Calculated properties

- tetragonal PdPt2 (space group I4/mmm, tetragonal): HSE06 calculated band gap 0.00 eV
- cubic VRh2Zn (space group Fm-3m, cubic): r2SCAN calculated band gap 0.00 eV
- orthorhombic TaNb2MoS8 (space group Pmm2, orthorhombic): LDA calculated band gap 0.00 eV
- orthorhombic ZrCu2Si2 (space group Fmmm, orthorhombic): r2SCAN calculated band gap 0.00 eV
- 2H-zinc monoselenide, [11-20], [1-100] shear strain component = +1.8%: HSE06 calculated band gap 2.43 eV [measured: unstrained ZnSe (wurtzite, P63mc): band gap 2.8 eV (0 K, direct)]
- trigonal ordered ZnSe0.125Te0.875 (space group P3m1, trigonal), -3% equibiaxial strain in (10-10): DD-r²SCANH calculated band gap 1.80 eV
- orthorhombic CsAlH2 (space group Cmcm, orthorhombic): r2SCAN calculated band gap 1.04 eV
- (10-10) trigonal InGa3Al2N6 surface (space group P31m, trigonal), 9.6 Å thick film: LDA calculated band gap 1.88 eV
- cubic Ra2LaPaO6 (space group Fm-3m, cubic): HSE06 calculated band gap 4.89 eV
- triclinic Rb2Sb2Te5 (space group P-1, triclinic): HSE06 calculated band gap 0.74 eV
- tetragonal NiCuZnGa (space group P4mm, tetragonal): r2SCAN calculated band gap 0.00 eV
- trigonal K3Ca2HgF9 (space group P-3m1, trigonal): HSE06 calculated band gap 5.61 eV
- Au2SnBi (space group P-6m2), P-6m2 order with 50% unlike pairs: HSE06 calculated band gap 0.00 eV
- monoclinic Hf2Pd3Cu4 (space group C2/m, monoclinic): r2SCAN calculated band gap 0.00 eV
- kesterite Cu2BeSnSe4: HSE06 calculated band gap 1.23 eV
- monoclinic VHf2Se4S2 (space group C2/m, monoclinic): LDA calculated band gap 0.00 eV
- orthorhombic BeCd2SSe2 (space group Imm2, orthorhombic): CAM-B3LYP calculated band gap 4.78 eV
- Cs8Ga11Cl (space group R-3c): HSE06 calculated band gap 1.26 eV
- tetragonal ordered Na0.25Li0.75NH2 (space group I-4, tetragonal): HSE06 calculated band gap 4.17 eV
- monoclinic Hf4Co3Au (space group Pm, monoclinic): LDA calculated band gap 0.00 eV
- Ba3ZnSe4 (space group R-3c), -0.8% uniaxial strain along [0001]: GW (G0W0@HSE06) calculated band gap 3.10 eV
- tetragonal SrHg2Si2 (space group I4/mmm, tetragonal): HSE06 calculated band gap 0.00 eV
- Ho2O2Se (space group P-3m1): GW (G0W0@r²SCAN) (remark: 4f levels left out) calculated band gap 3.81 eV
- tetragonal double perovskite Sr2CaWO6: HSE06 calculated band gap 4.55 eV [measured: Sr2CaWO6 (double perovskite, P21/c): band gap 3.51 eV (powder, optical gap quoted from earlier work)]
- orthorhombic lead chloroiodide (space group Pnma, orthorhombic): HSE06 calculated band gap 3.55 eV
- rhombohedral Sr6YSc(BO3)6 (space group R-3, rhombohedral): HSE06 calculated band gap 6.55 eV
- trigonal AgTlGeF6 (space group P312, trigonal): PBEsol calculated band gap 2.93 eV
- K3In2Te4 (space group Pnnm): r²SCANh calculated band gap 0.00 eV
- monoclinic GeSb2Se5 (space group P2_1/c, monoclinic): HSE06+D3 calculated band gap 0.70 eV
- Zr5Ni4Al (space group P4/m): r2SCAN calculated band gap 0.00 eV
- IrCoSi (space group P4/nmm): mBEEF calculated band gap 0.00 eV
- monoclinic CaCdAl8O14 (space group C2, monoclinic), -0.75% uniaxial strain parallel to [010]: HSE06 calculated band gap 5.24 eV